[r2SCAN meta-GGA] HfPd6Al (P4/mmm): rigidity modulus = 63.0 GPa, tensile modulus = 170 GPa, Poisson coefficient = 0.35, calculated density = 11.5 g/cm³, bulk modulus B = 187 GPa, universal anisotropy index A^U = 2.5
[r2SCAN+SOC] stannite Ag2ZnSnS4, conduction-band electrons (remark: The undoped crystal's own electrons and holes change the coefficient by 10 μV/K or more up to 10¹⁸ per cm³ at 900 K, and the second set's often at heavier doping and lower temperature too. Those values hang on the gap, and on giving electrons and holes the same relaxation time. r2SCAN usually makes a gap too narrow. HSE06 gives these bands a gap of 1.34 eV): 600 K Seebeck coefficient when doped to 1e+18 carriers per cubic centimeter = -351 μV/K, 600 K Seebeck coefficient when doped to 1e+19 carriers per cubic centimeter = -171 μV/K, 600 K Seebeck coefficient when doped to 1e+20 carriers per cubic centimeter = -60 μV/K
[r2SCAN meta-GGA] HfN0.733C0.267 (Fm-3m), randomly mixed alloy: mean nearest-neighbor Hf–N bond distance = 2.28 Å, mean nearest-neighbor Hf–C bond distance = 2.26 Å
[r2SCAN with HSE06 band edges] CaIn2S4 (Cccm), In_Ca center: (+/0) level relative to the valence band maximum = 1.49 eV, (+/0) level's depth below the conduction band minimum = 1.61 eV, (0/−) level relative to the valence band maximum = 1.68 eV, (0/−) level's depth below the conduction band minimum = 1.43 eV
[HSE06 hybrid DFT] C7H3F3O2 (P21/c): calculated minimum direct energy gap = 4.52 eV, calculated band gap in the presence of spin-orbit coupling = 4.47 eV
[r2SCAN meta-GGA] Ba2Ta15O32 (R-3): per-axis rms displacement of Ba atoms from equilibrium at 0 K = 0.044 Å, per-axis rms displacement of Ta atoms from equilibrium at 0 K = 0.027 Å, per-axis rms displacement of O atoms from equilibrium at 0 K = 0.054 Å
[r2SCAN meta-GGA] AgCrSe2 (R3m) (remark: without LO-TO splitting): highest-frequency Γ mode without LO–TO splitting = 285 cm-1 [lab value: highest zone-centre phonon 263.7 cm⁻¹ (single crystal, in the basal plane, 14 K, infrared reflectivity)]
[r2SCAN meta-GGA] CuZnPu2O8 (Cmmm): enthalpy of formation = -2.13 eV/atom
[r2SCAN meta-GGA] Ti2Fe3 (I4/mmm): absorption cross section per unit volume of a small sphere in water from 400 to 700 nm = 11 μm²/μm³, absorption cross section per unit volume of a small sphere in water from 700 to 1350 nm = 4.9 μm²/μm³
[r2SCAN meta-GGA] HoAsO4 (I41/amd), at 300 K: lattice thermal conductivity κL in the a direction = 10 W/mK, κL,b = 10 W/mK, c-axis phonon thermal conductivity kph = 13 W/mK
[r2SCAN shifted to the HSE06 gap] SrSbO3 (P21/c): long-wavelength index of refraction = 2.25, high-frequency dielectric constant = 5.07, refractive index at 589 nm = 2.45, static electronic birefringence = 0.019, Δn(589 nm) = 0.026, direct absorption onset at α = 1 μm⁻¹ = 2.87 eV
[r2SCAN+rVV10] CdGe(As0.104P0.896)2 (I-42d), randomly mixed alloy: mean nearest-neighbor Cd–As bond distance = 2.62 Å, mean nearest-neighbor Cd–P bond distance = 2.55 Å, mean nearest-neighbor Ge–As bond distance = 2.41 Å, mean nearest-neighbor Ge–P bond distance = 2.33 Å
[r2SCAN meta-GGA] KCmO2 (R-3m): calculated electronic band gap = 2.83 eV
[r2SCAN+rVV10] UTa2OS6Cl6 (P-1): elastic stiffness constant C44 = 12.5 GPa, elastic stiffness constant C55 = 13.6 GPa, elastic stiffness constant C66 = 8.9 GPa, elastic stiffness constant C14 = -1.5 GPa, elastic stiffness constant C15 = 0.9 GPa, elastic stiffness constant C16 = -0.3 GPa
[ensemble Monte Carlo (on r2SCAN's valleys corrected by HSE06)] CuMg2GaSe4 (I-42m): electron vd,max = 1.57 10⁷ cm/s, average electron velocity over the first 50 nm at 100 kV/cm = 2.52 10⁷ cm/s, electron vd (100 kV/cm) = 1.08 10⁷ cm/s
[r2SCAN with HSE06 band edges] RuGa3 (P42/mnm), Si_Ga center, 8j position, fractional coordinates 0.35, 0.35, 0.27, at the defect's most favourable allowed chemical potentials (remark: further charges may be stable): defect formation energy at mid-gap = 0.30 eV
[r2SCAN meta-GGA] Fe3SnGe (R-3m): shortest Fe–Fe bond length = 2.50 Å, closest Fe–Ge contact distance = 2.55 Å, closest Fe–Sn contact distance = 2.72 Å
[BLYP] V2FePt9 (P4/mmm) (remark: doubtful: it includes the strain energy of another functional's geometry): enthalpy of formation = -0.30 eV/atom
[r2SCAN meta-GGA] HfNiPdZn (F-43m): ε″ (interband, 0.5 eV) = 66, ε″ (interband, 0.75 eV) = 68, ε″ (interband, 1 eV) = 33, ε″ (interband, 1.25 eV) = 12, ε″ (interband, 1.5 eV) = 7.5, ε″ (interband, 2 eV) = 9.1
[r2SCAN+U] PbCuAs2O7 (P21/c): largest sphere-integrated spin magnetic moment = 0.73 μB, altermagnetic stabilisation energy, min E_other − min EAM = -0.2 meV per magnetic atom
[r2SCAN+rVV10] Pm-3m TbZn(111)/Cmce Ga(100): work of interfacial separation = 2.38 J m-2, shortest nearest-neighbor distance across the interface = 2.54 Å, contact potential difference Φ(film) − Φ(substrate) = -1.81 eV
[r2SCAN+rVV10 with HSE06 band edges] ordered Hg0.4Cd0.4Zn0.2Se (I-4m2), V_Se center, 2c site at fractional coordinates (0, 0.5, 0.25), growth optimized for forming this defect: formation energy at the VBM for charge state +2 = -0.03 eV, formation energy at the VBM for charge state 0 = 0.79 eV, formation energy at the VBM for charge state -1 = 2.18 eV, formation energy at the VBM for charge state -2 = 3.23 eV
[HSE06 hybrid DFT] Nb3N (P-6m2), using the Re3N cell parameters: calculated electronic band gap = 0.00 eV
[r2SCAN meta-GGA] (100)-oriented TaW surface (C2/m), TaW termination above TaW: surface relaxation Δz of the outer W atoms (relative to the slab center, outward positive) = -0.19 Å, surface relaxation Δz of the outer Ta atoms (relative to the slab center, outward positive) = -0.04 Å
[r2SCAN+rVV10 with HSE06 band edges] ordered ZnTe0.5Se0.5 (R3m), Fe_Zn center, crystallographic site 3a located at 0, 0, 0: zero-phonon line for electron capture in charge state +1 = 1.20 eV, structural relaxation energy after a defect of charge +1 captures an electron = 0.14 eV, emission peak energy for radiative electron capture in charge state +1 = 1.06 eV, luminescence band width at room temperature for capture of an electron by the defect with charge +1 = 0.20 eV
[DD-RSH-CAM] CuPdSbS3 (P212121), Pd_Sb center: (0/−) level relative to the valence band maximum = 0.34 eV, (0/−) level's depth below the conduction band minimum = 1.08 eV
[r2SCAN+rVV10, against HSE06's band edges] Ca2Bi10O17 (P1), interstitial Si: depth of the donor charge transition level from the CBM = 0.87 eV
[r2SCAN+rVV10] LuTiO3I (C2/m): energy of exfoliation = 13.3 meV Å⁻², E_exfol/atom = 20 meV atom⁻¹, depth of the monolayer valence band maximum below the vacuum level = 6.38 eV
[r2SCAN+U] BaW16O42(P2O7)2 (C2/m): ε″ (interband, 3 eV) = 0.06, ε″ (interband, 5 eV) = 6.2
[r2SCAN+rVV10] C3H7N3O3S (P21/c): electron density-of-states effective mass = 11 m_0, effective density of states for electrons at room temperature = 8.9e+20 cm⁻³, gap to the next-higher conduction band = 0.00 eV, valence band DOS mass = 29 m_0, valence band effective density of states Nv at room temperature = 3.9e+21 cm⁻³, energy offset between the first and second valence bands = 0.00 eV
[r2SCAN meta-GGA] Ni4H3 (Cmmm): calculated density = 8.26 g/cm³, energy above the convex hull of competing phases = 28 meV atom⁻¹, cohesive energy of the solid = 3.63 eV/atom, electronic density of states at the Fermi level N(EF) = 0.48 per eV per atom
[r2SCAN+rVV10] P63mc ZnO(11-20)/I-42m Ag2ZnSnS4(001): work of interfacial separation = 0.99 J m-2, shortest nearest-neighbor distance across the interface = 2.21 Å, interface dipole = 0.73 eV